rev-vdW-DF2 gives rubidium germanium chloride (RbGeCl$_{3}$) [P2$_{1}$/m, monoclinic] a computed VBM–CBM gap of 3.62 eV. Experiment gives it an optical gap of 3.9 eV (powder, UV-visible absorption edge). GGA-PBEsol gives rhombohedral LAO (at 6 GPa) a computed VBM–CBM gap of 3.90 eV. Experimentally, LaAlO3 (R-3c) at ambient pressure has a band gap of 5.6 eV (single crystal, optical measurement).